First-principles data

Fe3Co2Ni (space group P4/mmm); DFT (r2SCAN); maximum local magnetic moment: 3.10 μB; Js: 2.28 T; unsigned degree of spin polarisation at EF: 69 %; ferromagnetic stabilization energy relative to the lowest competing magnetic order: 25 meV per magnetic atom
CuBe4O5 (space group Imma); hybrid DFT (HSE06) (remark: the magnetic order is undecided); maximum local magnetic moment: 0.72 μB; Js: 0.00 T; ferromagnetic stabilization energy relative to the lowest competing magnetic order: -1 meV per magnetic atom
NaFeBr4 (space group P212121); r2SCAN+U+rVV10; maximum local magnetic moment: 3.89 μB; Js: 0.00 T; ferromagnetic stabilization energy relative to the lowest competing magnetic order: -8 meV per magnetic atom
Ni3GeO5 (space group C2/m); r2SCAN+U; maximum local magnetic moment: 1.68 μB; Js: 0.00 T; ferromagnetic stabilization energy relative to the lowest competing magnetic order: -71 meV per magnetic atom
CuBeO2 (space group P-4m2); r2SCAN+U; maximum local magnetic moment: 0.64 μB; Js: 0.00 T; ferromagnetic stabilization energy relative to the lowest competing magnetic order: -15 meV per magnetic atom
U3N5 (space group C2/c); DFT (r2SCAN); maximum local magnetic moment: 0.93 μB; Js: 0.31 T; unsigned degree of spin polarisation at EF: 100 %; ferromagnetic stabilization energy relative to the lowest competing magnetic order: 9 meV per magnetic atom
GdFeO3-type lanthanum titanium trioxide; r2SCANh; maximum local magnetic moment: 0.63 μB; Js: 0.00 T; ferromagnetic stabilization energy relative to the lowest competing magnetic order: -11 meV per magnetic atom; vs expt.: ordered moment 0.57 μB (orthorhombic perovskite, GdFeO3-type, for Ti, neutron powder diffraction); LaTiO3 (phase not stated): saturation moment per atom 0.0014 μB (4.2 K, weak ferromagnet)
MnCo4Ga5 (space group P4/mmm); DFT (r2SCAN); maximum local magnetic moment: 3.18 μB; Js: 0.00 T; unsigned degree of spin polarisation at EF: 0.00 %; ferromagnetic stabilization energy relative to the lowest competing magnetic order: -8 meV per magnetic atom
Hf2RuTe2 (space group I4/mmm); r2SCAN+rVV10 (remark: the magnetic order is undecided); maximum local magnetic moment: 1.07 μB; Js: 0.11 T; unsigned degree of spin polarisation at EF: 40 %; ferromagnetic stabilization energy relative to the lowest competing magnetic order: 2.9 meV per magnetic atom
Sc3MnCo4Ru4Al4 (space group P-43m); DFT (r2SCAN); maximum local magnetic moment: 3.17 μB; Js: 0.00 T; unsigned degree of spin polarisation at EF: 0.00 %; ferromagnetic stabilization energy relative to the lowest competing magnetic order: -65 meV per magnetic atom
CoPt2O (space group C2/m); DFT (r2SCAN); maximum local magnetic moment: 2.06 μB; Js: 0.00 T; unsigned degree of spin polarisation at EF: 0.00 %; ferromagnetic stabilization energy relative to the lowest competing magnetic order: -79 meV per magnetic atom
4H-niobium(IV) selenide; r2SCAN+rVV10 (remark: the magnetic order is undecided); maximum local magnetic moment: 0.55 μB; Js: 0.15 T; unsigned degree of spin polarisation at EF: 64 %; ferromagnetic stabilization energy relative to the lowest competing magnetic order: 2 meV per magnetic atom
Mg2VO4 (space group I4/mmm); DFT (r2SCAN); maximum local magnetic moment: 0.72 μB; Js: 0.00 T; ferromagnetic stabilization energy relative to the lowest competing magnetic order: -82 meV per magnetic atom
MgCr(CO3)2 (space group P-1); r2SCAN+U+rVV10; maximum local magnetic moment: 3.19 μB; Js: 0.00 T; ferromagnetic stabilization energy relative to the lowest competing magnetic order: -2 meV per magnetic atom
CdFe2Mo2O10 (space group P21/c); r2SCAN+U; maximum local magnetic moment: 3.89 μB; Js: 0.00 T; ferromagnetic stabilization energy relative to the lowest competing magnetic order: -166 meV per magnetic atom
WCoSi (space group Pnma); DFT (r2SCAN) (remark: the magnetic order is undecided); maximum local magnetic moment: 0.36 μB; Js: 0.00 T; unsigned degree of spin polarisation at EF: 0.00 %; ferromagnetic stabilization energy relative to the lowest competing magnetic order: -2 meV per magnetic atom